DFT (r2SCAN) gives Al₃RuCr in Cmcm a V/N of 13.9 A^3/atom.
r2SCAN+rVV10 predicts that TlInS2 in I-42d has a V/N of 27.4 A^3/atom. Experimentally, TlInS2 (P63/mmc) has a volume of 23.63 Å³/atom (diffraction).
DFT (r2SCAN) gives B₅AlAs₂Sb₄ in P3m1 a V/N of 18.2 A^3/atom.
DFT (r2SCAN) predicts that HfTiNi8 in P4/m has a V/N of 11.8 A^3/atom.
r2SCAN+rVV10 gives NiHg₁₂Mg₃Se₁₆ in Fmm2 a V/N of 27.8 A^3/atom.
DFT (PBEsol) gives PdCuZr₄As₆ in I4̄2m a V/N of 18.1 A^3/atom.
MS2 gives GaRuMn₂ in P4/mmm (remark: not the ground state) a V/N of 12.6 A^3/atom.
r2SCAN+U predicts that MnMg₂O₃ in P3̄m1 has a V/N of 9.9 A^3/atom.